r2SCAN shifted to the HSE06 gap run on Ba2SrZr2O7 (space group I4/mmm, No. 139) finished: n(0) = 1.98, electronic part of the relative permittivity (εel) = 3.91, index of refraction n for 589 nm light = 2.01, Δn (long-wavelength limit) = 0.029, birefringence at 589 nm = 0.032, Abbe number (νd) = 37
r2SCAN shifted to the HSE06 gap run on LiBiIn2O6 (space group R3, No. 146) finished: n(0) = 2.07, electronic part of the relative permittivity (εel) = 4.29, index of refraction n for 589 nm light = 2.17, Δn (long-wavelength limit) = 0.035, birefringence at 589 nm = 0.033, absorption threshold for vertical transitions at α = 1 μm⁻¹ = 2.83 eV
r2SCAN+rVV10 shifted to the HSE06 gap run on PtTe2F (space group C2/m) finished: n(0) = 4.10, electronic part of the relative permittivity (εel) = 16.8, index of refraction n for 589 nm light = 4.51, Δn (long-wavelength limit) = 1.328, birefringence at 589 nm = 1.562, absorption threshold for vertical transitions at α = 1 μm⁻¹ = 0.65 eV
r2SCAN+rVV10 shifted to the HSE06 gap run on CsAuS (space group Cmcm) finished: n(0) = 2.14, electronic part of the relative permittivity (εel) = 4.58, index of refraction n for 589 nm light = 2.24, Δn (long-wavelength limit) = 0.344, birefringence at 589 nm = 0.416, Abbe number (νd) = 14
r2SCAN shifted to the HSE06 gap run on NaSr4F10 (space group C2/m) finished: n(0) = 1.49, electronic part of the relative permittivity (εel) = 2.21, index of refraction n for 589 nm light = 1.51, Δn (long-wavelength limit) = 0.164, birefringence at 589 nm = 0.222, Abbe number (νd) = 18
r2SCAN+rVV10 shifted to the HSE06 gap run on K2CeSc2Se6 (space group C2/m) finished: n(0) = 2.41, electronic part of the relative permittivity (εel) = 5.82, index of refraction n for 589 nm light = 2.74, Δn (long-wavelength limit) = 0.304, birefringence at 589 nm = 0.566, absorption threshold for vertical transitions at α = 1 μm⁻¹ = 2.35 eV
r2SCAN shifted to the HSE06 gap run on CuInZrSe3 (space group P2_1/m, No. 11) finished: n(0) = 3.39, electronic part of the relative permittivity (εel) = 11.5, index of refraction n for 589 nm light = 4.50, Δn (long-wavelength limit) = 0.150, birefringence at 589 nm = 1.498, absorption threshold for vertical transitions at α = 1 μm⁻¹ = 0.97 eV
r2SCAN shifted to the HSE06 gap+SOC run on Tl2BiF5 (space group Immm) finished: n(0) = 1.83, electronic part of the relative permittivity (εel) = 3.37, index of refraction n for 589 nm light = 1.89, Δn (long-wavelength limit) = 0.072, birefringence at 589 nm = 0.083, Abbe number (νd) = 20
r2SCAN shifted to the HSE06 gap run on Na2Ni3Se4 (space group Fmmm, No. 69) finished: n(0) = 2.94, electronic part of the relative permittivity (εel) = 8.62, index of refraction n for 589 nm light = 3.71, Δn (long-wavelength limit) = 0.089, birefringence at 589 nm = 0.226, absorption threshold for vertical transitions at α = 1 μm⁻¹ = 1.70 eV
r2SCAN+rVV10 shifted to the HSE06 gap run on CeIn2PuSe4 (space group P2/m, No. 10) finished: n(0) = 2.76, electronic part of the relative permittivity (εel) = 7.64, index of refraction n for 589 nm light = 3.13, Δn (long-wavelength limit) = 0.024, birefringence at 589 nm = 0.121, absorption threshold for vertical transitions at α = 1 μm⁻¹ = 1.52 eV
r2SCAN shifted to the HSE06 gap run on ScAlF6 (space group Fm-3m, No. 225) finished: n(0) = 1.39, electronic part of the relative permittivity (εel) = 1.92, index of refraction n for 589 nm light = 1.39, Abbe number (νd) = 95, absorption threshold for vertical transitions at α = 1 μm⁻¹ = 9.24 eV, calculated absorption onset energy minus bandgap = 0.02 eV
r2SCAN+U shifted to the HSE06 gap run on V3O2(BO3) (space group P2_12_12, No. 18) finished: n(0) = 2.53, electronic part of the relative permittivity (εel) = 6.39, index of refraction n for 589 nm light = 1.89, Δn (long-wavelength limit) = 0.611, birefringence at 589 nm = 0.151, absorption threshold for vertical transitions at α = 1 μm⁻¹ = 1.27 eV
r2SCAN shifted to the HSE06 gap run on Li2Cu2PoO6 (space group C2/m) finished: n(0) = 2.15, electronic part of the relative permittivity (εel) = 4.63, index of refraction n for 589 nm light = 2.32, Δn (long-wavelength limit) = 0.386, birefringence at 589 nm = 0.507, absorption threshold for vertical transitions at α = 1 μm⁻¹ = 2.42 eV
r2SCAN shifted to the HSE06 gap run on CuSO4 (space group C2/c, No. 15) finished: n(0) = 1.68, electronic part of the relative permittivity (εel) = 2.84, index of refraction n for 589 nm light = 1.71, Δn (long-wavelength limit) = 0.105, birefringence at 589 nm = 0.115, Abbe number (νd) = 31; vs experiment: CuSO4 (orthorhombic): refractive index = 1.739 (single value listed)
r2SCAN+rVV10 shifted to the HSE06 gap run on Rb2PuHCl6 (space group P-1, No. 2) finished: n(0) = 1.63, electronic part of the relative permittivity (εel) = 2.64, index of refraction n for 589 nm light = 1.64, Δn (long-wavelength limit) = 0.045, birefringence at 589 nm = 0.048, Abbe number (νd) = 51
r2SCAN shifted to the HSE06 gap run on BaTiS3 (space group Pnma, No. 62) finished: n(0) = 3.73, electronic part of the relative permittivity (εel) = 13.9, index of refraction n for 589 nm light = 3.87, Δn (long-wavelength limit) = 0.022, birefringence at 589 nm = 0.072, absorption threshold for vertical transitions at α = 1 μm⁻¹ = 0.83 eV; vs experiment: BaTiS3 (P63/mmc): refractive index = 3.37 (along c, polarised FTIR with ellipsometry); BaTiS3 (P63cm): size of the birefringence = 0.8 (at 4000 nm, polarised FTIR reflectance with ellipsometry)
r2SCAN shifted to the HSE06 gap run on KAgBe2F6 (space group C2/c, No. 15) finished: n(0) = 1.44, electronic part of the relative permittivity (εel) = 2.08, index of refraction n for 589 nm light = 1.45, Δn (long-wavelength limit) = 0.016, birefringence at 589 nm = 0.018, Abbe number (νd) = 89
r2SCAN shifted to the HSE06 gap run on Pb3TiO5 (space group P2_1, No. 4) finished: n(0) = 2.23, electronic part of the relative permittivity (εel) = 4.97, index of refraction n for 589 nm light = 2.32, Δn (long-wavelength limit) = 0.063, birefringence at 589 nm = 0.074, Abbe number (νd) = 18
r2SCAN shifted to the HSE06 gap run on FeAs4 (space group C2/c, No. 15) finished: n(0) = 4.05, electronic part of the relative permittivity (εel) = 16.4, index of refraction n for 589 nm light = 4.91, Δn (long-wavelength limit) = 0.180, birefringence at 589 nm = 0.062, absorption threshold for vertical transitions at α = 1 μm⁻¹ = 1.64 eV
r2SCAN+rVV10 shifted to the HSE06 gap run on C6H24F6N2O2Sn (space group C2/m, No. 12) finished: n(0) = 1.45, electronic part of the relative permittivity (εel) = 2.10, index of refraction n for 589 nm light = 1.46, Δn (long-wavelength limit) = 0.012, birefringence at 589 nm = 0.012, Abbe number (νd) = 86
r2SCAN shifted to the HSE06 gap run on SrMnN2 (space group P2_1/c, No. 14) finished: n(0) = 3.44, electronic part of the relative permittivity (εel) = 11.9, Δn (long-wavelength limit) = 1.265, birefringence at 589 nm = 1.584, absorption threshold for vertical transitions at α = 1 μm⁻¹ = 1.24 eV
r2SCAN shifted to the HSE06 gap run on Zr2N2Se (space group P-3m1, No. 164) finished: n(0) = 2.93, electronic part of the relative permittivity (εel) = 8.61, index of refraction n for 589 nm light = 3.16, Δn (long-wavelength limit) = 0.073, birefringence at 589 nm = 0.070, absorption threshold for vertical transitions at α = 1 μm⁻¹ = 2.82 eV
r2SCAN+U shifted to the HSE06 gap run on Ba2CoInO5 (space group P2_1, No. 4) finished: n(0) = 2.01, electronic part of the relative permittivity (εel) = 4.04, index of refraction n for 589 nm light = 2.08, Δn (long-wavelength limit) = 0.046, birefringence at 589 nm = 0.051, Abbe number (νd) = 17
r2SCAN shifted to the HSE06 gap run on CePaN2Te (space group I4mm) finished: n(0) = 3.00, electronic part of the relative permittivity (εel) = 8.98, Δn (long-wavelength limit) = 0.082, birefringence at 589 nm = 0.606, absorption threshold for vertical transitions at α = 1 μm⁻¹ = 1.77 eV
r2SCAN+rVV10 shifted to the HSE06 gap run on SiCl3F (space group Pnma, No. 62) finished: n(0) = 1.56, electronic part of the relative permittivity (εel) = 2.45, index of refraction n for 589 nm light = 1.58, Δn (long-wavelength limit) = 0.089, birefringence at 589 nm = 0.095, Abbe number (νd) = 56
r2SCAN shifted to the HSE06 gap run on SrTeO3 (space group C2, No. 5) finished: n(0) = 1.85, electronic part of the relative permittivity (εel) = 3.43, index of refraction n for 589 nm light = 1.89, Δn (long-wavelength limit) = 0.088, birefringence at 589 nm = 0.097, Abbe number (νd) = 30
r2SCAN+U shifted to the HSE06 gap run on Hg3VTe2F6 (space group C2/m, No. 12) finished: n(0) = 2.17, electronic part of the relative permittivity (εel) = 4.70, index of refraction n for 589 nm light = 2.26, Δn (long-wavelength limit) = 0.232, birefringence at 589 nm = 0.263, Abbe number (νd) = 18
r2SCAN+U shifted to the HSE06 gap run on Y2AlCrO6 (space group P2_1/c, No. 14) finished: n(0) = 1.98, electronic part of the relative permittivity (εel) = 3.94, index of refraction n for 589 nm light = 2.01, Δn (long-wavelength limit) = 0.025, birefringence at 589 nm = 0.027, Abbe number (νd) = 48
r2SCAN shifted to the HSE06 gap run on MoFeSn (space group F-43m, No. 216) finished: n(0) = 5.58, electronic part of the relative permittivity (εel) = 31.1, index of refraction n for 589 nm light = 4.41, absorption threshold for vertical transitions at α = 1 μm⁻¹ = 1.19 eV, calculated absorption onset energy minus bandgap = 0.62 eV, absorption threshold for vertical transitions at α = 10 μm⁻¹ = 1.49 eV
r2SCAN shifted to the HSE06 gap+SOC run on Ca3PbF2 (space group Cmcm, No. 63) finished: n(0) = 3.35, electronic part of the relative permittivity (εel) = 11.2, index of refraction n for 589 nm light = 3.55, Δn (long-wavelength limit) = 0.639, birefringence at 589 nm = 1.474, absorption threshold for vertical transitions at α = 1 μm⁻¹ = 1.10 eV
r2SCAN shifted to the HSE06 gap run on InGa2CrS6 (space group C2/c, No. 15) finished: n(0) = 2.62, electronic part of the relative permittivity (εel) = 6.88, index of refraction n for 589 nm light = 2.89, Δn (long-wavelength limit) = 0.043, birefringence at 589 nm = 0.061, absorption threshold for vertical transitions at α = 1 μm⁻¹ = 2.29 eV
r2SCAN+rVV10 shifted to the HSE06 gap run on Sr3PoSe2 (space group P-3m1, No. 164) finished: n(0) = 2.32, electronic part of the relative permittivity (εel) = 5.40, index of refraction n for 589 nm light = 2.50, Δn (long-wavelength limit) = 0.003, birefringence at 589 nm = 0.015, absorption threshold for vertical transitions at α = 1 μm⁻¹ = 2.68 eV